Calculated properties

GGA-PBEsol gives WHfZr4N6 [C2/m] (remark: without LO-TO splitting) a maximum zone-center phonon frequency (no LO-TO splitting) of 766 cm^-1. GGA-PBEsol gives AlCoVLi [F-43m] ((001) biaxial strain, ε = +2.4%) (remark: without LO-TO splitting) a maximum zone-center phonon frequency (no LO-TO splitting) of 516 cm^-1. r²SCAN gives Cu2HgSnTe4 [I-42m] (remark: without LO-TO splitting) a maximum zone-center phonon frequency (no LO-TO splitting) of 187 cm^-1. r²SCAN predicts that Ca2SrO3 [P-3m1] (external pressure of 2 GPa) (remark: without LO-TO splitting) has a maximum zone-center phonon frequency (no LO-TO splitting) of 514 cm^-1. r²SCAN predicts that Rh3Cr [Pm-3m] (remark: without LO-TO splitting) has a maximum zone-center phonon frequency (no LO-TO splitting) of 233 cm^-1. GGA-PBEsol predicts that Al4Ir5Ge [P4/mmm] (remark: doubtful: the k-mesh, or the interpolation on it, may be too coarse; without LO-TO splitting) has a maximum zone-center phonon frequency (no LO-TO splitting) of 432 cm^-1. Measurements on unstrained Sc2O3 (Ia-3) find a highest zone-centre phonon of 669 cm⁻¹ (powder, Raman). r²SCAN gives Sc2O3 (scandium oxide) [Pbcn] (in the In2O3 lattice) (remark: without LO-TO splitting) a maximum zone-center phonon frequency (no LO-TO splitting) of 576 cm^-1. r²SCAN predicts that ZnP2O6 (zinc metaphosphate) [Cc] (remark: without LO-TO splitting) has a maximum zone-center phonon frequency (no LO-TO splitting) of 1325 cm^-1. HSE predicts that Pt2Mo-type Ni2Mo [Immm] (remark: without LO-TO splitting) has a maximum zone-center phonon frequency (no LO-TO splitting) of 264 cm^-1. PET-MAD-S 1.6 (machine-learned potential) gives Pd8Te [I4/mmm] (remark: without LO-TO splitting) a maximum zone-center phonon frequency (no LO-TO splitting) of 178 cm^-1. PET-MAD-S 1.6 (machine-learned potential) gives Ru2Al3 [I4/mmm] (+3.38% shear strain between [100] and [001]) (remark: without LO-TO splitting) a maximum zone-center phonon frequency (no LO-TO splitting) of 412 cm^-1. r²SCAN+rVV10 gives SnBi4Te7 [P-3m1] (remark: without LO-TO splitting) a maximum zone-center phonon frequency (no LO-TO splitting) of 145 cm^-1. PET-OMAD-S (machine-learned potential) predicts that Mo5Nb3 [C2] (remark: without LO-TO splitting) has a maximum zone-center phonon frequency (no LO-TO splitting) of 258 cm^-1. Experimentally, KNbO3 (orthorhombic perovskite, Amm2) has a highest zone-centre phonon of 600 cm⁻¹ (ceramic, 300 K, Raman). GGA-PBEsol predicts that tetragonal potassium niobate (remark: without LO-TO splitting) has a maximum zone-center phonon frequency (no LO-TO splitting) of 587 cm^-1. Experiment gives BaO (Fm-3m) a highest zone-centre phonon of 146 cm⁻¹ (infrared TO mode). rigid-ion Morse (force field) predicts that rock-salt BaO [Fm-3m] (remark: without LO-TO splitting) has a maximum zone-center phonon frequency (no LO-TO splitting) of 273 cm^-1. GGA-PBEsol gives BaGe4O9 (barium tetragermanate) [P321] ((11-20) biaxial strain, ε = +0.8%) (remark: without LO-TO splitting) a maximum zone-center phonon frequency (no LO-TO splitting) of 867 cm^-1. When Ba2MgWO6 (Fm-3m) is measured, the highest zone-centre phonon is 812 cm⁻¹ (powder, Raman). r²SCAN, harmonic gives double perovskite barium magnesium tungstate (remark: without LO-TO splitting) a maximum zone-center phonon frequency (no LO-TO splitting) of 811 cm^-1. GGA-PBEsol gives V2RbCsN4 [F-43m] (-1% [110] uniaxial strain) (remark: without LO-TO splitting) a maximum zone-center phonon frequency (no LO-TO splitting) of 1060 cm^-1. rVV10 predicts that N2S3O2 [C2/c] (at 4 GPa) (remark: without LO-TO splitting) has a maximum zone-center phonon frequency (no LO-TO splitting) of 1120 cm^-1. GFN1-xTB (tight binding) gives Ga5PAs3Sb [Imm2] (remark: without LO-TO splitting) a maximum zone-center phonon frequency (no LO-TO splitting) of 306 cm^-1. Experiment gives unstrained PbSe (Fm-3m) a zone-centre TO phonon of 5.4 meV (far-infrared reflection). GFN1-xTB (tight binding) gives rock-salt PbSe [Fm-3m] (-3.6% uniaxial strain along [111], other dimensions held) (remark: without LO-TO splitting) a maximum zone-center phonon frequency (no LO-TO splitting) of 48 cm^-1. r²SCAN+rVV10 predicts that VIn2Te4 [P-3m1] (remark: without LO-TO splitting) has a maximum zone-center phonon frequency (no LO-TO splitting) of 217 cm^-1. PET-OMat-S+D3(BJ) (machine-learned potential) predicts that ordered Sn0.125Si0.875C [R3m] (remark: without LO-TO splitting) has a maximum zone-center phonon frequency (no LO-TO splitting) of 929 cm^-1. r²SCANh predicts that Cs2Ti5O11 (cesium pentatitanate) [C2/m] (remark: without LO-TO splitting) has a maximum zone-center phonon frequency (no LO-TO splitting) of 972 cm^-1.